Calculations on the C12H8FeN10 (20-1) surface (No. 12) (terminated by H over H (out of NH), C, C (out of CH), H, half a plane of C, C, H (out of CH), N, N, N (out of NH), 2 C, 2 N and Fe) with r2SCAN+rVV10 yield a perpendicular relaxation of the outermost hydrogen atoms away from the slab's central plane of -0.03 Å.
With r2SCAN, we obtain for YLu7O12 (No. 24) a mean Bader effective charge Q_B of Lu of 2.18 e, a mean Bader effective charge Q_B of Y of 2.21 e and a mean Bader effective charge Q_B of O of -1.46 e.
Calculations on orthorhombic MgGeN2 (Pna21) with r2SCAN yield a computed smallest direct band-gap energy E_g,dir of 3.35 eV. In experiments on MgGeN2 (Pna21), the band gap is 4.28 eV (film, optical transmittance).
Calculations on Bi3In4Sb (No. 215) with r2SCAN+rVV10 yield a K_0 of 40 GPa.
Calculations on Pt3BiO8 (No. 186) with r2SCAN yield a CIELAB lightness L* of 53, a CIELAB a* (+ red, − green) of -3, a color parameter b* of -5 and a CIELAB chroma C* of 5.
Calculations on InRb2CsI6 (No. 146) with PBEsol yield a K_0 of 9 GPa.
Calculations on AlGa2ScO6 (No. 15) with r2SCAN yield a centroid of the Sc-projected phonon DOS of 296 cm⁻¹, a centroid of the Ga-projected phonon DOS of 253 cm⁻¹, a centroid of the Al-projected phonon DOS of 388 cm⁻¹ and a centroid of the O-projected phonon DOS of 487 cm⁻¹.
With PBEsol, we obtain for CoFeMn2Ba2P4 (No. 21) (pressurized to 9 GPa) a lowest q = 0 optical phonon frequency ν_opt (minus sign if imaginary) of 114.3 cm⁻¹.
Calculations on Al4NPSbAs (No. 82) with r2SCAN yield a lowest q = 0 optical phonon frequency ν_opt (minus sign if imaginary) of 115.7 cm⁻¹.
Calculations on Ag2PdMg3Y3 (No. 189) with r2SCAN yield an imaginary part of the interband dielectric function at 0.5 eV of 96, an imaginary part of the interband dielectric function at 0.75 eV of 51, an imaginary part of the interband dielectric function at 1 eV of 29, an imaginary part of the interband dielectric function at 1.25 eV of 16, an imaginary part of the interband dielectric function at 1.5 eV of 17 and an imaginary part of the interband dielectric function at 2 eV of 14.
Calculations on Ag4Mg3Y2 (No. 164) with r2SCAN yield a formation enthalpy of -0.24 eV/atom.
With LAK, we obtain for face-centered cubic Ir a net magnetic moment μ of 0.00 μB per atom.
Calculations on cubic TaC(100) on ferroelectric orthorhombic ZrO2(100) with r2SCAN+rVV10 yield a d_min (film–substrate) of 2.07 Å and an interface dipole potential step ΔV of -0.688 eV.
Calculations on the Hf6C3N5 (01-12) surface (No. 164) with r2SCAN yield an E_surf of 1.90 J/m².
With r2SCAN, we obtain for Zn2Ag5Mg5 (No. 166) a bulk resistivity times mean free path along the axis where the product is largest of 16.1 ×10⁻¹⁶ Ω m².
Calculations on W2Ta2O11 (No. 166) with LDA (remark: doubtful: it includes the strain energy of another functional's geometry) yield a formation enthalpy of -2.77 eV/atom.
Calculations on Rb2Cu3CoF12 (P-1) with r2SCAN+U yield a net magnetic moment μ of 0.11 μB per atom.
With r2SCAN, we obtain for ThNF (No. 166) a hole eff. mass (ab plane) of 0.74 m_0.
With r2SCAN, we obtain for L21 AlTaCo2 an imaginary part of the interband dielectric function at 0.5 eV of 12, an imaginary part of the interband dielectric function at 0.75 eV of 15, an imaginary part of the interband dielectric function at 1 eV of 13, an imaginary part of the interband dielectric function at 1.25 eV of 12 and an imaginary part of the interband dielectric function at 1.5 eV of 11.
With r2SCAN+rVV10, we obtain for Sn(100) bonded to AlF3(11−20) (rhombohedral trifluoride structure) an equilibrium interface separation d_eq of 2.60 Å.
With r2SCAN, we obtain for GdLiCl4 (No. 88) a Gd NQCC (absolute value) of 17.3 MHz, a highest Gd NQR frequency of 8.65 MHz, a chlorine electric field gradient (V_zz) of -6.24 ×10²¹ V/m², an asymmetry parameter of the electric field gradient at Cl of 0.50, a Cl NQCC (absolute value) of 12.3 MHz and a highest Cl NQR frequency of 6.41 MHz.
Calculations on P-6m2 ZrTe(10-11) on Fm-3m TiC(100), fit 2 with r2SCAN+rVV10 yield a d_min (film–substrate) of 2.25 Å.
With r2SCAN, we obtain for TiPt8 (I4/mmm) a K_0 of 266 GPa.
With r2SCAN+SOC, we obtain for Ti4MnS8 (No. 12) a magnetocrystalline anisotropy coefficient of 0.0023 MJ/m³, an E_MCA of 0.0035 meV per magnetic atom and a spin contribution to the magnetization of 0.16 T.
With HSE06+SOC, we obtain for negative charge carriers (e⁻) in Mo2Ta2O11 (No. 166) a maximum power factor divided by relaxation time at 300 K of 3.9 ×10¹⁰ W/(m K² s), a maximum power factor divided by relaxation time at 600 K of 13 ×10¹⁰ W/(m K² s) and a maximum power factor divided by relaxation time at 900 K of 25 ×10¹⁰ W/(m K² s).
Calculations on Hg3AsS4Br (No. 186) with r2SCAN yield a static dielectric constant ε_0 of 15.8.
Calculations on La2BaF8 (No. 12) with HSE06 yield a computed energy band gap of 8.35 eV.
Calculations on Fe(110) bonded to N-terminated Ta2N(11−21) (ε-Fe2N structure) with r2SCAN+rVV10 (remark: this method failed its lab check) yield an interfacial work of separation of 3.29 J/m², a metal–substrate work of adhesion W_a (not exceeding 2σ_metal) of 3.29 J/m² and a contact angle of 81 deg.
Calculations on MAX-phase V2CGe (pressurized to 6 GPa) with PBEsol yield an electronic density of states near the Fermi level (within about 0.2 eV) of 0.643 states/eV per atom.
With r2SCAN, we obtain for Ga3Cr2V4N3 (No. 15) a free-carrier plasma frequency of 2.14 eV, a root mean square (RMS) electron velocity on the Fermi surface of 1.85 ×10⁵ m/s, an interconnect figure of merit ρλ of 21.7 ×10⁻¹⁶ Ω m², a smallest principal plasma frequency of 1.57 eV, a largest principal value of ω_p of 2.42 eV and a product of resistivity and electron mean free path along the most favourable axis of 18.3 ×10⁻¹⁶ Ω m².
With r2SCAN+rVV10, we obtain for ordered Cs0.5Na0.5TlI2 (No. 10) an I 5p-band center vs. VBM (occupied states) of -1.41 eV.
Calculations on Zr2Mo3Cr (R-3m) with r2SCAN yield a zirconium electric field gradient (V_zz) of -1.98 ×10²¹ V/m², an asymmetry parameter of the electric field gradient at Zr of 0.00, a Zr NQCC (absolute value) of 8.41 MHz, a highest Zr NQR frequency of 2.52 MHz, a molybdenum electric field gradient (V_zz) of -4.71 ×10²¹ V/m² and an asymmetry parameter of the electric field gradient at Mo of 0.53.